Computed values

With r2SCAN+U, we obtain for Fr2KCeF6 (Fm-3m) a DOS effective mass md* of the conduction band of 0.36 m0, an effective density of states in the conduction band at 300 K of 5.3e+18 cm^-3, an energy difference from the first conduction band to the next with the same spin of 0.33 eV, an absolute energy difference between the majority- and minority-spin conduction band edges of 0.02 eV, a hole DOS mass mdh of 29 m0 and an effective density of states in the valence band at 300 K of 3.9e+21 cm^-3.
Calculations on MgSb2O6 (P4_2/mnm) with DFT (r2SCAN) yield a ΔEf of -2.0 eV/atom. In experiments on it, the formation enthalpy is -1743 kJ/mol (bystromite (tetragonal), powder, 298.15 K, high-temperature oxide melt solution calorimetry).
With DFT (PBEsol), we obtain for Ti2Cu3 (I4/mmm) a mean atomic volume of 13 Å³ per atom. When it is measured, the volume is 13.77 Å³/atom (diffraction).
Calculations on a neutral oxygen vacancy defect (Vac_O) in Pb4(CO3)Cl6·H2O (P2_1/m) (2e site (0.75, 0.25, 0.57), under O-rich conditions) with r2SCAN+rVV10 yield a defect formation energy without geometry optimisation of 6.55 eV and a change in total magnetization of 0.0 μB.
With r2SCAN+rVV10, we obtain for La5InTe4 (I4/m) an avg. Bader charge (La) of 1.49 e, an avg. Bader charge (In) of -1.75 e and an avg. Bader charge (Te) of -1.43 e.
Calculations on K2Ca2(CO3)3 (R3) with DFT (r2SCAN) yield an E_hull of 7 meV/atom, a cohesive energy per atom of 5.64 eV/atom and a mass density of 2.67 g/cm³.
With DFT (PBEsol), we obtain for ordered Cd0.75Hg0.25Te (Fmm2) (+0.75% [110] uniaxial strain) (remark: doubtful: it relaxed to a cell whose proportions differ from the given one's by over 8%) a mean atomic volume of 34 Å³ per atom.
Calculations on hole-type charge carriers in Ba3SiS5 (I4/mcm) with r2SCAN+SOC yield a S at carrier concentration 1e+18 cm⁻³ and T = 900 K of 714 μV K⁻¹, a S at carrier concentration 1e+19 cm⁻³ and T = 900 K of 516 μV K⁻¹, a S at carrier concentration 1e+20 cm⁻³ and T = 900 K of 322 μV K⁻¹ and a S at carrier concentration 1e+21 cm⁻³ and T = 900 K of 148 μV K⁻¹.